DFT results

NiScIO6 (P-31c, trigonal) by r²SCAN → average volume per atom 11 Å3/atom
Ba3La2MoO9 (P-3m1, trigonal) by r²SCAN → average volume per atom 17 Å3/atom
Hg5SnSe4Te2 (Pmm2, orthorhombic) by PBEsol → average volume per atom 25 Å3/atom
AgTi4Se8 (F-43m, cubic) by r²SCAN → average volume per atom 23 Å3/atom
K4U3MoO12 (I4/mmm, tetragonal) by r2SCAN+U → average volume per atom 15 Å3/atom
NaH2N (Pmmn) by r2SCAN+D4 → average volume per atom 9 Å3/atom; vs expt.: NaH2N (Fddd): volume 11.79 Å³/atom (diffraction)
Ti2SiSbTe2 (P-4m2, tetragonal) by HSE06+D3(BJ) → average volume per atom 19 Å3/atom
LiCdInCl6 (P-31c) by r²SCAN → average volume per atom 23 Å3/atom
TlMnOSe (P4/nmm, tetragonal) by r²SCAN → average volume per atom 22 Å3/atom
Cs2GeF4Br2 (I4/mmm, tetragonal) by HSE12s → average volume per atom 29 Å3/atom
BaMn2Sb2 (I4/mmm, tetragonal) by LAK → average volume per atom 30 Å3/atom
RbFeCl3 (Pm-3m, cubic), under uniaxial strain of -1.5% in the [001] direction by PET-OMat-S (machine-learned potential) → average volume per atom 25 Å3/atom
zincblende CdSe by BEEF-vdW → average volume per atom 30 Å3/atom; vs expt.: CdSe (P63mc): volume 28.05 Å³/atom (diffraction)
Y2MnInC (P4/mmm, tetragonal) by r²SCAN → average volume per atom 20 Å3/atom
Mg3InSc4Ni2 (Amm2) by HSE12s → average volume per atom 20 Å3/atom
W2FeB2 (P4/mbm, tetragonal) by r²SCAN → average volume per atom 11 Å3/atom